Computed values

When FeGe (cubic B20, P213) is measured, the heat capacity is 51.7 J/(mol K) (single crystal, 298 K, heat-pulse calorimetry). Within r²SCAN, monoclinic iron germanide (FeGe) is found to have a constant-volume heat capacity (Cv, 50 K) of 11.6 J/(mol K), a constant-volume heat capacity (Cv, 100 K) of 29.4 J/(mol K), a constant-volume heat capacity (Cv, 200 K) of 42.8 J/(mol K), a constant-volume heat capacity (Cv, 298 K) of 46.4 J/(mol K), a constant-volume heat capacity (Cv, 600 K) of 49.0 J/(mol K) and a constant-volume heat capacity (Cv, 1000 K) of 49.6 J/(mol K).
Within r²SCAN+rVV10, GaAl3Sb4 (space group P-43m) is found to have a constant-volume heat capacity (Cv, 50 K) of 63.2 J/(mol K), a constant-volume heat capacity (Cv, 100 K) of 116.0 J/(mol K), a constant-volume heat capacity (Cv, 200 K) of 167.2 J/(mol K), a constant-volume heat capacity (Cv, 298 K) of 183.2 J/(mol K), a constant-volume heat capacity (Cv, 600 K) of 195.2 J/(mol K) and a constant-volume heat capacity (Cv, 1000 K) of 197.6 J/(mol K).
Within r²SCAN, Nb6Zn7 intermetallic (space group R-3m) is found to have a constant-volume heat capacity (Cv, 50 K) of 70 J/(mol K), a constant-volume heat capacity (Cv, 100 K) of 198 J/(mol K), a constant-volume heat capacity (Cv, 200 K) of 283 J/(mol K), a constant-volume heat capacity (Cv, 298 K) of 304 J/(mol K), a constant-volume heat capacity (Cv, 600 K) of 320 J/(mol K) and a constant-volume heat capacity (Cv, 1000 K) of 322 J/(mol K).
Within r²SCAN+rVV10, BaFMgSb (space group P4/nmm) is found to have a constant-volume heat capacity (Cv, 50 K) of 33.2 J/(mol K), a constant-volume heat capacity (Cv, 100 K) of 65.2 J/(mol K), a constant-volume heat capacity (Cv, 200 K) of 88.0 J/(mol K), a constant-volume heat capacity (Cv, 298 K) of 94.0 J/(mol K), a constant-volume heat capacity (Cv, 600 K) of 98.4 J/(mol K) and a constant-volume heat capacity (Cv, 1000 K) of 99.2 J/(mol K).
rubidium silver telluride (RbAgTe) (space group P63/mmc) was studied in r²SCAN+rVV10, where its constant-volume heat capacity (Cv, 50 K) equals 47.7 J/(mol K), its constant-volume heat capacity (Cv, 100 K) equals 65.4 J/(mol K), its constant-volume heat capacity (Cv, 200 K) equals 72.3 J/(mol K), its constant-volume heat capacity (Cv, 298 K) equals 73.5 J/(mol K), its constant-volume heat capacity (Cv, 600 K) equals 74.4 J/(mol K) and its constant-volume heat capacity (Cv, 1000 K) equals 74.7 J/(mol K).
Within r²SCAN, yttrium chromium silicide (YCr2Si2) (space group I4/mmm) is found to have a constant-volume heat capacity (Cv, 50 K) of 18.0 J/(mol K), a constant-volume heat capacity (Cv, 100 K) of 57.0 J/(mol K), a constant-volume heat capacity (Cv, 200 K) of 97.0 J/(mol K), a constant-volume heat capacity (Cv, 298 K) of 110.5 J/(mol K), a constant-volume heat capacity (Cv, 600 K) of 121.0 J/(mol K) and a constant-volume heat capacity (Cv, 1000 K) of 123.5 J/(mol K).
copper cadmium aluminum sulfide (CuCdAlS3) (space group Cm) was studied in r²SCAN, where its constant-volume heat capacity (Cv, 50 K) equals 39.0 J/(mol K), its constant-volume heat capacity (Cv, 100 K) equals 76.2 J/(mol K), its constant-volume heat capacity (Cv, 200 K) equals 117.6 J/(mol K), its constant-volume heat capacity (Cv, 298 K) equals 133.2 J/(mol K), its constant-volume heat capacity (Cv, 600 K) equals 145.2 J/(mol K) and its constant-volume heat capacity (Cv, 1000 K) equals 148.2 J/(mol K).
Within r²SCAN, Ba2CuHgO4 (space group P4/mmm) is found to have a constant-volume heat capacity (Cv, 50 K) of 55.2 J/(mol K), a constant-volume heat capacity (Cv, 100 K) of 105.6 J/(mol K), a constant-volume heat capacity (Cv, 200 K) of 153.6 J/(mol K), a constant-volume heat capacity (Cv, 298 K) of 173.6 J/(mol K), a constant-volume heat capacity (Cv, 600 K) of 192.0 J/(mol K) and a constant-volume heat capacity (Cv, 1000 K) of 196.8 J/(mol K).
When ZnO (hexagonal, P63mc) is measured, the heat capacity is 40.2 J/(mol K) (single crystal). rock-salt ZnO (space group Fm-3m) was studied in r²SCAN, where its constant-volume heat capacity (Cv, 50 K) equals 6.4 J/(mol K), its constant-volume heat capacity (Cv, 100 K) equals 20.4 J/(mol K), its constant-volume heat capacity (Cv, 200 K) equals 36.2 J/(mol K), its constant-volume heat capacity (Cv, 298 K) equals 42.6 J/(mol K), its constant-volume heat capacity (Cv, 600 K) equals 47.8 J/(mol K) and its constant-volume heat capacity (Cv, 1000 K) equals 49.2 J/(mol K).
BaBiAsO6 (space group P312) was studied in r²SCAN, where its constant-volume heat capacity (Cv, 50 K) equals 36.9 J/(mol K), its constant-volume heat capacity (Cv, 100 K) equals 75.6 J/(mol K), its constant-volume heat capacity (Cv, 200 K) equals 135.0 J/(mol K), its constant-volume heat capacity (Cv, 298 K) equals 171.0 J/(mol K), its constant-volume heat capacity (Cv, 600 K) equals 207.9 J/(mol K) and its constant-volume heat capacity (Cv, 1000 K) equals 217.8 J/(mol K).
Cl4Hg3O (space group P213) was studied in r²SCAN, where its constant-volume heat capacity (Cv, 50 K) equals 99.2 J/(mol K), its constant-volume heat capacity (Cv, 100 K) equals 142.4 J/(mol K), its constant-volume heat capacity (Cv, 200 K) equals 172.8 J/(mol K), its constant-volume heat capacity (Cv, 298 K) equals 184.8 J/(mol K), its constant-volume heat capacity (Cv, 600 K) equals 195.2 J/(mol K) and its constant-volume heat capacity (Cv, 1000 K) equals 197.6 J/(mol K).
magnesium mercury telluride (MgHgTe2) (space group P3m1) was studied in r²SCAN+rVV10, where its constant-volume heat capacity (Cv, 50 K) equals 49.6 J/(mol K), its constant-volume heat capacity (Cv, 100 K) equals 75.2 J/(mol K), its constant-volume heat capacity (Cv, 200 K) equals 91.6 J/(mol K), its constant-volume heat capacity (Cv, 298 K) equals 96.0 J/(mol K), its constant-volume heat capacity (Cv, 600 K) equals 98.8 J/(mol K) and its constant-volume heat capacity (Cv, 1000 K) equals 99.6 J/(mol K).
Experiment gives AlCu3 (phase not stated) a heat capacity of 96.4 J/(mol K) (298 K). L12 AlCu3 was studied in r²SCAN, where its constant-volume heat capacity (Cv, 50 K) equals 21.2 J/(mol K), its constant-volume heat capacity (Cv, 100 K) equals 57.2 J/(mol K), its constant-volume heat capacity (Cv, 200 K) equals 84.8 J/(mol K), its constant-volume heat capacity (Cv, 298 K) equals 92.4 J/(mol K), its constant-volume heat capacity (Cv, 600 K) equals 98.0 J/(mol K) and its constant-volume heat capacity (Cv, 1000 K) equals 99.2 J/(mol K).
K2MnF6 (space group Fm-3m) was studied in r²SCAN+U, where its constant-volume heat capacity (Cv, 50 K) equals 58.5 J/(mol K), its constant-volume heat capacity (Cv, 100 K) equals 108.0 J/(mol K), its constant-volume heat capacity (Cv, 200 K) equals 162.0 J/(mol K), its constant-volume heat capacity (Cv, 298 K) equals 188.1 J/(mol K), its constant-volume heat capacity (Cv, 600 K) equals 213.3 J/(mol K) and its constant-volume heat capacity (Cv, 1000 K) equals 220.5 J/(mol K).
Bi8Se9 (space group R-3m) was studied in r²SCAN+rVV10, where its constant-volume heat capacity (Cv, 50 K) equals 235 J/(mol K), its constant-volume heat capacity (Cv, 100 K) equals 355 J/(mol K), its constant-volume heat capacity (Cv, 200 K) equals 405 J/(mol K), its constant-volume heat capacity (Cv, 298 K) equals 415 J/(mol K), its constant-volume heat capacity (Cv, 600 K) equals 422 J/(mol K) and its constant-volume heat capacity (Cv, 1000 K) equals 423 J/(mol K).
ErCoO3 (space group Pnma) was studied in r²SCAN+U, where its constant-volume heat capacity (Cv, 50 K) equals 12.0 J/(mol K), its constant-volume heat capacity (Cv, 100 K) equals 33.0 J/(mol K), its constant-volume heat capacity (Cv, 200 K) equals 70.5 J/(mol K), its constant-volume heat capacity (Cv, 298 K) equals 92.5 J/(mol K), its constant-volume heat capacity (Cv, 600 K) equals 115.0 J/(mol K) and its constant-volume heat capacity (Cv, 1000 K) equals 121.0 J/(mol K).